| compound | symmetry | case | functional | theoretical band-gap energy [eV] | expt. |
|---|---|---|---|---|---|
| Na3As-type sodium phosphide | - | (0001) surface, 4.4 Å film | HSE03 | 0.8 | - |
| Hf3GeO8 | I-42m | - | DD-r2SCANH with spin-orbit coupling | 7.2 | - |
| strontium gallate (SrGa2O4) | Cc | - | DFT (LDA) | 2.9 | SrGa2O4 (phase not stated): optical gap = 4.7 eV (optical absorption) |
| Mg2PoI2 | R-3m | - | DD-RSH-CAM with spin-orbit coupling | 1.3 | - |
| magnesium oxide (MgO) | Fm-3m | -0.5% biaxial strain in the (001) plane | hybrid DFT (HSE06) | 6.5 | unstrained MgO (magnesia, Fm-3m): band gap = 7.8 eV |
| LiSbTe2 | R-3m | - | hybrid DFT (HSE06) | 1.1 | - |
| calcite-type cadmium carbonate | - | -0.75% uniaxial strain along [0001] | hybrid DFT (HSE06) | 4.8 | - |
| YWN3 | R3c | - | hybrid DFT (HSE06) | 2.5 | - |
| BN | F-43m | +1.2% uniaxial strain along [001] | GW (G0W0@PBE) | 5.9 | unstrained BN (cubic (zincblende), F-43m): band gap = 6.0 eV (indirect) |
| spinel MgAl2Se4 | - | - | hybrid DFT (HSE06) | 2.6 | - |
| Cd4GeS6 | Cc | - | r2SCANh | 2.5 | band gap = 2.52 eV |
| half-Heusler ScPdSb | F-43m | - | PBEsol+SOC | 0.2 | band gap = 0.23 eV |
| TiTa | Cmmm | - | PBEsol+SOC | 0.0 | - |
| HfSiSe | P4/nmm | - | r2SCAN+D4 | 0.0 | - |
| MgBe2N2 | P-3m1 | at 4.5 GPa | GW (G0W0@PBEsol) | 5.7 | - |
| K2NaGaP2 | Ibam | - | hybrid DFT (HSE06) | 2.2 | - |
| K6MgSi8 | Pa-3 | - | hybrid DFT (HSE06) | 2.6 | - |
| B2 potassium bromide | - | - | hybrid DFT (HSE06) | 5.3 | KBr (phase not stated): band gap = 7.4 eV (from Wannier series limit, n=1 and 2 lines, optical exciton series) |
| La3Zn | Pm-3m | - | r2SCANh | 0.0 | - |
| ordered Ge0.5Si0.5O2 | P21/c | - | PBE+D3 | 3.0 | - |
| ordered GeBr0.5Cl3.5 | R3m | - | hybrid DFT (HSE06) | 4.2 | - |
| RbLiWO4 | I-4 | - | hybrid DFT (HSE06) | 6.4 | - |
| ZnTe | F-43m | - | DFT (PBEsol) | 1.2 | band gap = 2.28 eV (zincblende, 300 K) |
| chalcopyrite ZnSiSb2 | - | - | hybrid DFT (HSE06) | 1.2 | - |